Simulation summary

Experiment gives unstrained SiC (P63mc) a volume of 10.34 Å³/atom (diffraction). At the PET-OMat-S (machine-learned potential) level, 2H-silicon carbide (+1.6% biaxial strain parallel to (0001)) shows a volume of 10.8 Å³/atom.